* M-type lutetium tantalate: HISS calculated widest gap in the density of states around E_F 6.555 eV, calculated energy separation between the highest filled and lowest empty states 6.555 eV
* Pb4SSe2Te (R3m): HSE06 hybrid DFT calculated widest gap in the density of states around E_F 0.900 eV, calculated energy separation between the highest filled and lowest empty states 0.900 eV
* wurtzite-stannite copper zinc silicon selenide, Cr on the Si site, substitution level 1/4: DD-PBE0 (remark: doubtful) calculated widest gap in the density of states around E_F 0.625 eV [measured: undoped Cu2ZnSiSe4 (wurtz-stannite, Pmn21): band gap = 2.15 eV (indirect, E perpendicular to c, extrapolated to 0 K)]
* Cd3Zn2Se4Te (Cm): r2SCAN meta-GGA calculated widest gap in the density of states around E_F 0.309 eV, calculated energy separation between the highest filled and lowest empty states 0.309 eV
* SbSeCl (P63mc), As substituting for Se, 1 in 18: BEEF-vdW (remark: doubtful: the moment doesn't fit the electron count, so bands are partly filled on this k-mesh) calculated widest gap in the density of states around E_F 0.972 eV, calculated energy separation between the highest filled and lowest empty states 0.000 eV
* CdCoC2O6 (R-3), neutral Cd antisite on the Co site, 40-atom host supercell: DFT (PBEsol) calculated widest gap in the density of states around E_F 1.049 eV, calculated energy separation between the highest filled and lowest empty states 0.244 eV
* germanium diselenide (GeSe2) (I-42d), Pb on the Ge site, substitution level 1/10: TASK calculated widest gap in the density of states around E_F 1.578 eV, calculated energy separation between the highest filled and lowest empty states 1.578 eV [measured: undoped GeSe2 (amorphous): optical gap = 2.18 eV (298 K, Tauc gap)]
* Zr2Br3Cl3 (P-62m): HSE06+D3(BJ) calculated widest gap in the density of states around E_F 1.473 eV, calculated energy separation between the highest filled and lowest empty states 1.073 eV
* Be2Cd2Zn3S7 (Cm), In on the Cd site (site 2 of 2), substitution level 1/6: HSE06 hybrid DFT calculated widest gap in the density of states around E_F 1.961 eV, calculated energy separation between the highest filled and lowest empty states 0.587 eV, total magnetic moment per cell 0.999 μB, maximum local spin moment 0.297 μB
* Sc2InAlN4 (Pmm2), C on the N site (site 1 of 8), doped with 12.5% carbon: DFT (PBEsol) calculated widest gap in the density of states around E_F 0.225 eV, calculated energy separation between the highest filled and lowest empty states 0.000 eV
* Ba2ZrS2Te2 (I4/mmm), neutral Te self-interstitial, 35-atom host supercell: HSE06 hybrid DFT calculated widest gap in the density of states around E_F 0.801 eV, calculated energy separation between the highest filled and lowest empty states 0.801 eV
* SnSiGe2 (Pmm2), neutral Sn antisite on the Si site (site 3 of 3), 32-atom host supercell: r²SCANh calculated widest gap in the density of states around E_F 0.500 eV, calculated energy separation between the highest filled and lowest empty states 0.500 eV
* CdZn2Te3 (C2221), neutral Te vacancy defect (next to 2 Cd and 2 Zn), 24-atom host supercell: revPBE0 calculated widest gap in the density of states around E_F 2.994 eV, calculated energy separation between the highest filled and lowest empty states 2.994 eV
* Ga2AlN3 (Pm): HSE12 calculated widest gap in the density of states around E_F 4.111 eV, calculated energy separation between the highest filled and lowest empty states 4.111 eV [measured: Ga2AlN3 (alloy, P63mc): band gap = 4.09 eV (film, photoluminescence peak)]
* ScAs3S6 (P21/m), Cd on the As site (site 1 of 3), substitution level 1/12: rVV10 calculated widest gap in the density of states around E_F 0.806 eV, calculated energy separation between the highest filled and lowest empty states 0.000 eV
* Cs2Cu3HfF12 (R-3m), neutral F self-interstitial, 36-atom host supercell: HSE12s (remark: not the ground state; doubtful: the result may have an error that comes from the set-up or the analysis) calculated widest gap in the density of states around E_F 3.062 eV
* KB2TaO6 (Pmn21), N on the O site (site 2 of 4), substitution level 1/24: r²SCAN+rVV10 calculated widest gap in the density of states around E_F 2.058 eV, calculated energy separation between the highest filled and lowest empty states 1.331 eV
* Mg5Zn3O8 (Pm): HSE06 hybrid DFT calculated widest gap in the density of states around E_F 4.472 eV, calculated energy separation between the highest filled and lowest empty states 4.472 eV
* antimony(III) telluride (Sb2Te3), nanosheet: HSE06 hybrid DFT calculated widest gap in the density of states around E_F 1.071 eV, calculated energy separation between the highest filled and lowest empty states 1.071 eV
* AgZn2AlSe4 (I-42m), Sb substituting for Se, 1 in 16: r²SCAN+D3(BJ)-ATM (remark: doubtful) calculated widest gap in the density of states around E_F 0.812 eV
* Ba2TlNbO6 (R-3), neutral Tl antisite on the Ba site, 30-atom host supercell: r²SCAN+D3(BJ) calculated widest gap in the density of states around E_F 1.145 eV, calculated energy separation between the highest filled and lowest empty states 0.108 eV
* In3P2As (P63mc), neutral P antisite on the As site, 36-atom host supercell: SCAN0 calculated widest gap in the density of states around E_F 1.884 eV, calculated energy separation between the highest filled and lowest empty states 1.884 eV
* KBa2BiO5 (Immm): vdW-DF-C09 calculated widest gap in the density of states around E_F 1.508 eV, calculated energy separation between the highest filled and lowest empty states 1.508 eV
* cesium hexafluoroplatinate(IV) (Cs2PtF6) (P-3m1), Sr on the Cs site, doped with 25% strontium: PBE0 (remark: doubtful) calculated widest gap in the density of states around E_F 3.946 eV
* La2ZnCrO6 (R-3): HSE06 hybrid DFT (remark: doubtful) calculated widest gap in the density of states around E_F 2.496 eV
* RbAu2AsS4 (I222): HSE06 hybrid DFT calculated widest gap in the density of states around E_F 2.370 eV, calculated energy separation between the highest filled and lowest empty states 2.370 eV
* chalcopyrite CuBSe2 (I-42d), Bi substituting for Se, 25% Bi: r2SCAN meta-GGA calculated widest gap in the density of states around E_F 0.919 eV, calculated energy separation between the highest filled and lowest empty states 0.000 eV
* BaSr3Zr4O12 (Pm): r²SCAN+D3(BJ)-ATM calculated widest gap in the density of states around E_F 4.124 eV, calculated energy separation between the highest filled and lowest empty states 4.124 eV
* CuI2O6 (P21/m), neutral O vacancy defect (site 3 of 4), 36-atom host supercell: HSE06+D3(BJ) (remark: doubtful) calculated widest gap in the density of states around E_F 1.836 eV
* orthorhombic barium disilicide: HSEsol calculated widest gap in the density of states around E_F 1.143 eV, calculated energy separation between the highest filled and lowest empty states 1.143 eV [measured: band gap = 1.3 eV (orthorhombic, BaSi2 type, 300 K, indirect; one of two listed values)]
* Hg2Zn3Se5 (Cm): HSE06 hybrid DFT calculated widest gap in the density of states around E_F 1.111 eV, calculated energy separation between the highest filled and lowest empty states 1.111 eV
* Sc3In2AlN6 (Pm), neutral N vacancy defect (site 2 of 6), 48-atom host supercell: r²SCAN+D3(BJ) calculated widest gap in the density of states around E_F 0.933 eV, calculated energy separation between the highest filled and lowest empty states 0.000 eV